Formula; Space group; System; Method; Cell volume per atom [Å³ per atom]; expt.
Na2In3Br5; #12; -; PBEsol; 31; -
C14H15NO2S; #2; -; r2SCAN+rVV10; 9; -
ReSnTeS2Se; #8; biaxially strained by -1.5% in the (010) plane; PBEsol; 23; -
Sc4Zr2Sn3C3; #15; -; r2SCAN; 18; -
CrV2CN2; #156; -; r2SCAN; 8; -
CaAu4In2; #139; -; PBEsol; 20; -
CdZn4Se4Te; #160; -; BEEF-vdW; 26; -
ZrV4W; #216; -; HSE06; 15; -
MgGa2GeN4; I-4; -; PET-MAD-S 1.6 (machine-learned potential); 12; -
C6H2N6O2; #14; -; r2SCAN+rVV10; 10; volume = 10.51 Å³/atom (100 K, diffraction)
Cu5Ge; #155; -; optB88-vdW; 13; -
C10H18O6; #14; -; r2SCAN+rVV10; 7; -